DFT results

Task: estimate the hybrid DFT (HSE06) result for the (111) surface of FeAl3 (P42/mnm) (ending in half a plane of Al over Al, from the bulk band edges).
Answer: surface electron affinity 3.94 eV

Q: What does rVV10 give for B1 CrN?
A: The bulk modulus is 243 GPa.
Experimentally, CrN (Fm-3m) has a bulk modulus of 257 GPa (powder, 300 K, synchrotron X-ray diffraction in a large-volume press).

Q: What does r2SCAN+rVV10 give for Cs<sub>2</sub>I<sub>4</sub>Zn (Pnma, #62)?
A: The energy above hull is 0.0 meV/atom, the cohesive energy is 2.65 eV/atom, the density is 4.41 g/cm³ and the formation energy with spin-orbit coupling is -1.343 eV/atom.

Task: estimate the r2SCAN+rVV10 result for Cs<sub>3</sub>PaPm<sub>3</sub>S<sub>8</sub> (R-3m, #166).
Answer: distance to the next valence band of its spin 2.17 eV and distance to the valence top of the other spin 2.23 eV

Task: estimate the DFT (r2SCAN) result for IrNb<sub>3</sub>Pt<sub>2</sub> (P4/mmm, #123).
Answer: shear modulus 119 GPa, Young's modulus 309 GPa, Poisson ratio 0.30, density 14.8 g/cm³, hydrostatic bulk modulus 256 GPa and universal anisotropy index 1.1

Task: estimate the DFT-PBEsol result for ordered Mg<sub>0.5</sub>Hg<sub>0.5</sub>S (Pmn2<sub>1</sub>, #31) (remark: doubtful).
Answer: static permittivity 11.9

Task: estimate the DFT (r2SCAN) result for the (010) surface of Mn3As (Cmcm).
Answer: work function 3.57 eV

Task: estimate the DFT (r2SCAN) result for the (10-10) surface of Sr2Pt3In4 (P-62m) (ending in PtIn over Sr).
Answer: outer atoms move out from slab middle (In) -0.09 Å and outer atoms move out from slab middle (Pt) -0.30 Å

Q: What does DFT (r2SCAN) give for Pd2BiTe (P-6m2)?
A: The volume is 22.2 Å³ per atom.

Q: What does DFT (r2SCAN) give for melt-quenched amorphous (B<sub>2</sub>O<sub>3</sub>)<sub>0.406</sub>(CaO)<sub>0.551</sub>(Al<sub>2</sub>O<sub>3</sub>)<sub>0.043</sub> (remark: a learned potential made the glass)?
A: The static dielectric constant is 8.877.

Task: estimate the DFT (r2SCAN) result for AsCoHf (Pnma, #62).
Answer: states at Fermi level with spin-orbit coupling 0.10 per eV per atom

Task: estimate the EV93 result for As<sub>2</sub>Cd (Pna2<sub>1</sub>, #33).
Answer: theoretical smallest direct gap 1.276 eV

Task: estimate the DFT (r2SCAN) result for the (100) surface of rock-salt LaSe (Fm-3m).
Answer: surface energy 0.54 J/m²

Q: What does r2SCAN+rVV10 give for Rb6H5Cl (C2/m)?
A: The highest phonon frequency is 758 cm-1, the highest longitudinal phonon frequency at gamma is 758 cm-1, the mean phonon frequency is 275 cm-1, the Debye temperature of the mean phonon frequency is 527 K, the widest phonon gap is 268 cm-1 and the zero point energy is 51.1 meV/atom.

Task: estimate the DFT-PBEsol result for Ba<sub>3</sub>Nb<sub>2</sub>O<sub>9</sub>Sr (P-3m1, #164) (+2.25% [0001]/[11-20] shear strain) (remark: doubtful).
Answer: hole mass (harmonic mean over directions) 1.859 m_e

Task: estimate the HSE06 + SOC result for holes in BaBi2O4 (C2/m).
Answer: Seebeck coefficient at 900 K (doping 1e+18 per cm³) 783 μV/K, Seebeck coefficient at 900 K (doping 1e+19 per cm³) 584 μV/K, Seebeck coefficient at 900 K (doping 1e+20 per cm³) 386 μV/K and Seebeck coefficient at 900 K (doping 1e+21 per cm³) 185 μV/K

Task: estimate the WC result for Ba<sub>2</sub>OP<sub>2</sub>Pb<sub>2</sub> (I4/mmm, #139).
Answer: density of states within about 0.2 eV of the Fermi level 0.159 states/eV per atom

Task: estimate the DFT-PBEsol result for a two-dimensional (2D) nanosheet of Cl<sub>2</sub>Zn (under an in-plane biaxial strain of +0.75%).
Answer: electron affinity 3.17 eV

Task: estimate the r2SCAN+rVV10 result for ClH<sub>12</sub>N<sub>7</sub>P<sub>2</sub> (P-1, #2).
Answer: nearest neighbours (N–H) 1.01 Å, nearest neighbours (P–N) 1.59 Å and nearest neighbours (H–Cl) 2.23 Å

Q: What does r2SCAN+rVV10 give for Al (100) (Fm-3m) on an AlGaN<sub>2</sub> (010) (Pmc2<sub>1</sub>) [wurtzite (10-10)] substrate, coincidence cell 4?
A: The shortest distance across is 1.88 Å and the interface dipole is 0.149 eV.

Q: What does DFT (r2SCAN) give for Ca<sub>2</sub>H<sub>6</sub>Ru (Fm-3m, #225)?
A: The field gradient Vzz (Ca) is 0.00 ×10²¹ V/m², the field gradient Vzz (Ru) is 0.00 ×10²¹ V/m², the field gradient Vzz (H) is 0.87 ×10²¹ V/m², the field gradient's asymmetry (H) is 0.00, the quadrupole coupling size (H) is 0.060 MHz and the highest NQR line (H) is 0.045 MHz.

Q: What does DFT (r2SCAN) give for Ca3Rh2Ag (P4/mmm)?
A: The field gradient Vzz (Rh) is 2.85 ×10²¹ V/m² and the field gradient's asymmetry (Rh) is 0.00.

Task: estimate the DFT (r2SCAN) result for AuC<sub>2</sub>Hf<sub>4</sub>S (P-6m2, #187).
Answer: net spin moment (with spin-orbit coupling) 0.30 μB per formula unit

Q: What does DFT (r2SCAN) give for NiScZn (Cmcm, #63)?
A: The nearest neighbours (Ni–Zn) is 2.52 Å and the nearest neighbours (Sc–Ni) is 2.63 Å.

Q: What does DFT (r2SCAN) give for Ag<sub>2</sub>CuIn<sub>4</sub> (C2/m, #12) (pressure: 1 GPa)?
A: The volume is 20.9 Å³ per atom.

Q: What does G0W0@r2SCAN give for As<sub>2</sub>KPZn<sub>4</sub> (R-3m, #166)?
A: The theoretical band gap by G0W0 is 0.59 eV.

Q: What does r2SCAN+rVV10 with HSE06 band edges give for a selenium-site vacancy in BeCd<sub>3</sub>Se<sub>4</sub> (P-43m, #215)?
A: The zero phonon line (hole capture at charge +1) is 1.22 eV, the relaxation energy (hole capture at charge +1) is 1.20 eV, the mean phonon energy (hole capture at charge +1) is 10 meV, the lower bound on the Huang Rhys factor (hole capture at charge +1) is 122.2 and the classical barrier to nonradiative capture (hole capture at charge +1) is 0.00 eV.

Q: What does PET-OMat-S (machine-learned potential) give for Te<sub>6</sub>Ti<sub>3</sub>V (R-3, #148)?
A: The energy of formation is -0.65 eV per atom.

Q: What does DFT (r2SCAN) give for CGaTi<sub>3</sub> (P2/m, #10)?
A: The interband ε2 (0.5 eV) is 41, the interband ε2 (0.75 eV) is 24, the interband ε2 (1 eV) is 22, the interband ε2 (1.25 eV) is 21, the interband ε2 (1.5 eV) is 21 and the interband ε2 (2 eV) is 22.

Q: What does DFT (r2SCAN) give for Sc2AuSn (I4/mmm)?
A: The nearest neighbours (Sc–Au) is 3.04 Å and the nearest neighbours (Sc–Sn) is 3.04 Å.

Task: estimate the r2SCAN+rVV10 result for PtSnS3 (Pnma).
Answer: field gradient Vzz (Sn) -17.4 ×10²¹ V/m² and field gradient's asymmetry (Sn) 0.71

Q: What does r2SCAN+U give for Co<sub>3</sub>CuMg<sub>2</sub>O<sub>8</sub> (R3m, #160)?
A: The mean on site force constant (Cu) is 170 N/m, the mean on site force constant (Mg) is 213 N/m, the mean on site force constant (Co) is 487 N/m and the mean on site force constant (O) is 250 N/m.